* Ta4Fe2N in Fd-3m: DFT-r2SCAN d ln μ/d ln V of the magnetic moment μ 1.35, B 241 GPa
* a-Si-B-O-N (cation ratio Si:B = 51:49, N/(N+O) = 0.26): r2SCAN+rVV10 (remark: a learned potential made the glass) harmonic cV at 500 K 1.08 J/g·K, harmonic cV at 600 K 1.16 J/g·K
* La2Pd4Zn3Sn in P-4m2: DFT-r2SCAN (remark: elastically unstable) D_calc 8.35 g/cm^3
* KLiPdF6 in P312: DFT-r2SCAN VB1–VB2 splitting 0.00 eV
* Ba3WO6 in Fm-3m: r2SCAN shifted to the HSE06 gap n∞ 2.03, high-frequency relative permittivity 4.11, n(589 nm) 2.08, Vd 27, threshold energy for direct absorption of 1 per micrometer 4.41 eV, theoretical optical absorption onset relative to Eg 0.32 eV
* BaSrGa2Si2 in P63/mmc: DFT-r2SCAN CIE 1976 lightness 69, color coordinate a* -6, yellowness (b*) -1, metric chroma C*ab 6
* Au2O(TeO3)2 in Pba2: r2SCAN+rVV10 E_f -0.65 eV per atom
* matlockite-type TbOCl: DFT-r2SCAN E_f -3.46 eV per atom [experiment: formation enthalpy -981.8 kJ/mol (powder, average of published experimental values)]